{"formula": "Cs3MnBr5 (I4/mcm, Z = 4, 295 K, powder X-ray diffraction)", "source": "measured", "cell volume V [Å³]": 1434}
{"formula": "Ca(BH4)2 (I-42d, I-42d, 44 atoms per cell, 495 K, X-ray powder diffraction)", "source": "measured", "cell volume V [Å³]": 451.9}
{"formula": "CsF (NaCl structure, Fm-3m, 8 atoms per cell, 293 K)", "source": "measured", "cell volume V [Å³]": 218.2}
{"formula": "C8H8Cl2N4Pd (P-1, Z = 2, 150 K, diffraction)", "source": "measured", "cell volume V [Å³]": 532.1}
{"formula": "MgTl (CsCl type (B2), Pm-3m, Z = 1)", "source": "measured", "cell volume V [Å³]": 48.03}
{"formula": "BiClO (P4/nmm, Z = 2, diffraction)", "source": "measured", "cell volume V [Å³]": 111.6}
{"formula": "TiTe2 (P-3m1, 3 atoms per cell, single crystal)", "source": "measured", "cell volume V [Å³]": 79.77}
{"formula": "CuBi(PSe3)2 (P-31c, 20 atoms per cell, single crystal, 293 K, single-crystal X-ray diffraction)", "source": "measured", "cell volume V [Å³]": 491.4}
{"formula": "Cr (bcc, Im-3m, 2 atoms per cell, 298 K)", "source": "measured", "cell volume V [Å³]": 23.64}
{"formula": "Ag3AuSe2 (I4132, 48 atoms per cell, diffraction)", "source": "measured", "cell volume V [Å³]": 989.5}
{"formula": "HgBa2Ca2Cu3O8 (tetragonal, P4/mmm, 16 atoms per cell, oxygen content 8+delta)", "source": "measured", "cell volume V [Å³]": 234.8}
{"formula": "MgB4Os3 (Cmcm, 32 atoms per cell, diffraction)", "source": "measured", "cell volume V [Å³]": 337.1}